Computed values

* Tm2MgGe2 (P4/mbm), (110) surface, ending in half a plane of Mg over Tm: r2SCAN tensile surface stress averaged over directions 1.0 N/m
* Bi₄Al₇CrO₁₈ (P2): HSE06 calculated band gap 3.6 eV
* YCoIrB₂ (I4̄m2): r2SCAN interband ε2 (3 eV) 10, interband ε2 (5 eV) 8.7
* LiIBr2 (P63/mmc), +1% uniaxial strain along [1-100]: r2SCAN (remark: without LO-TO splitting) highest zone-center phonon 255 cm⁻¹
* Mg3BiN (Pm-3m), at 600 K: r2SCAN median free path (heat carriers) 12 nm, median speed (heat carriers) 2.8 km/s, median lifetime (heat carriers) 5.0 ps
* W₃Al (Cmmm): r2SCAN resistivity times mean free path along worst axis 16.4 ×10⁻¹⁶ Ω m²
* Y₂PdPt (Pmn2₁): r2SCAN shear modulus 31.8 GPa, Young's modulus 86.2 GPa, Poisson ratio 0.36, density 8.99 g/cm³, hydrostatic bulk modulus 98.6 GPa, universal anisotropy index 0.49
* NiCl2·2H2O (C2/m): r²SCAN+U+rVV10 magnetic moment 0.0 μB per atom
* MnNiPdPt (Pmmm): r2SCAN quadrupole coupling size (Ni) 9.73 MHz, highest NQR line (Ni) 5.50 MHz, field gradient Vzz (Pd) 2.80 ×10²¹ V/m², quadrupole coupling size (Pd) 44.7 MHz, highest NQR line (Pd) 13.2 MHz
* (100) scandium tantalate surface (Pmn2₁), film thickness 5.9 Å: PBEsol surface electron affinity 2.8 eV
* As4Te3 (R-3m): r²SCAN+rVV10 reflectance (450 nm) 79 %, reflectance (550 nm) 76 %, reflectance (633 nm) 72 %, reflectance (650 nm) 72 %
* NdTeCl (P4/nmm): r²SCAN+rVV10 shifted to the HSE06 gap (remark: 4f levels left out) calculated onset above band gap 0.34 eV, onset of direct absorption at 10 per μm 2.71 eV, direct absorption at 589 nm 2.7 per μm, efficiency of an ideal solar cell 0.5 μm thick by direct absorption 23.1 %
* GaAl₃As₃Bi (Pmm2): GFN1-xTB (tight binding) lowest optical phonon at the zone centre (negative if imaginary) -33.88 cm⁻¹
* GdAlO3 perovskite (Pnma): HSEsol calculated band gap 6.9 eV; vs experiment: optical gap 7.08 eV (host exciton energy)
* BaYCrO₄ (Pnma): r²SCAN+U distance to the next valence band of its spin 0.00 eV
* cubic strontium molybdate(IV), (111) surface, SrO₃-terminated, with Mo beneath and, on the other side, Mo-terminated, with SrO₃ beneath: r2SCAN mean surface energy 1.79 J/m², mean tensile surface stress averaged over directions 0.3 N/m
* NiPu₂HfS₅ (Cmc2₁): r2SCAN field gradient Vzz (Ni) 2.57 ×10²¹ V/m², field gradient's asymmetry (Ni) 0.37, quadrupole coupling size (Ni) 10.1 MHz, highest NQR line (Ni) 5.16 MHz, field gradient Vzz (Hf) -11.4 ×10²¹ V/m², field gradient's asymmetry (Hf) 0.65
* Fe7Co (C2/m), (010) surface, ending in Fe7Co over Fe7Co: r2SCAN surface energy 2.6 J/m²
* Cs₃PuO₄(OH)₂·3H₂O (C2/c): r²SCAN shifted to the HSE06 gap refractive index at long wavelengths 1.71, electronic permittivity 2.93, refractive index at 589 nm 1.74, birefringence at long wavelengths 0.143, birefringence at 589 nm 0.157, Abbe number 30
* CuAl₅Se₈ (P4̄2m), 300 K: r2SCAN lattice thermal conductivity (a) 7.0 W/(m K), lattice thermal conductivity (b) 7.0 W/(m K), lattice thermal conductivity (c) 4.1 W/(m K)
* Ba2Ni3O8 (C2/m): r²SCAN+U+SOC (remark: The undoped crystal's own electrons and holes change the coefficient by 10 μV/K or more up to 10¹⁸ per cm³ at 600 K and up to 10¹⁹ at 900 K, and the second set's often at heavier doping and lower temperature too. Those values hang on the gap, and on giving electrons and holes the same relaxation time. HSE06 gives these bands a gap of 2.23 eV) undoped Seebeck coefficient with scattering by density of states (600 K) 186 μV/K, undoped Seebeck coefficient with scattering by density of states (900 K) 86 μV/K
* SrZnOTe (P6₃mc): r2SCAN rms displacement at 298 K (Sr, c) 0.108 Å, rms displacement at 298 K (Sr, perpendicular to c) 0.096 Å, rms displacement at 298 K (Zn, c) 0.102 Å, rms displacement at 298 K (Zn, perpendicular to c) 0.114 Å, rms displacement at 298 K (O, c) 0.100 Å, rms displacement at 298 K (O, perpendicular to c) 0.106 Å
* CuZn(SeO₃)₂ (P2₁/c): r2SCAN shear modulus 40.7 GPa, Young's modulus 101 GPa, Poisson ratio 0.24, density 5.44 g/cm³, hydrostatic bulk modulus 63.3 GPa, universal anisotropy index 0.37
* Al2GaB2P5 (Cm), +4.5% uniaxial strain along [010], other dimensions held: HSE06 calculated smallest direct gap 1.554 eV, energy relative to the unstrained cell 19.51 meV/atom, uniaxial stress, positive in tension 8.043 GPa
* hafnium ditelluride (R3̄m): HSE06 calculated band gap with spin-orbit coupling 0.00 eV
* Cd₄HgS₂Se₃ (P1), P_S (next to 4 Cd), sublattice concentration 1/6: r2SCAN lattice constant a 4.265 Å, lattice constant b 6.033 Å, lattice constant c 11.32 Å, mean distance from the doped site to its 4 nearest neighbours 2.500 Å, change in volume per atom -0.083 %
* zinc-blende BeS (F-43m), +2% biaxial strain in the (111) plane: WC energy relative to the unstrained cell 7.464 meV/atom, mean in-plane stress, positive in tension 4.283 GPa
* SrTiO3 (I4/mcm), Ga migration by the interstitial mechanism, tetragonal, charge +3: r2SCAN migration barrier (in all three dimensions) 0.33 eV
* BaAg₂SiTeS₃ (Cm): r²SCAN+rVV10 electron mass (along b) 0.20 m_e, electron mass (at 10° from the normal to the ab plane) 0.22 m_e, electron mass (at 10° from a) 0.34 m_e
* Sr2CaPd7Pt2 (R-3m): r2SCAN states at the Fermi level 0.81 per eV per atom
* FrAuPo₂ (P4/mbm): r²SCAN+rVV10 energy above hull 49 meV/atom, density 8.44 g/cm³, formation energy with spin-orbit coupling -0.396 eV/atom
* Sr₃Ag₃Ga (C2/m): r2SCAN states at the Fermi level per eV per atom of its element (Sr 4d) 0.68, states at the Fermi level per eV per atom of its element (Ag 4d) 0.042, states at the Fermi level per eV per atom of its element (Ga 4s) 0.041, states at the Fermi level per eV per atom of its element (Ga 4p) 1.15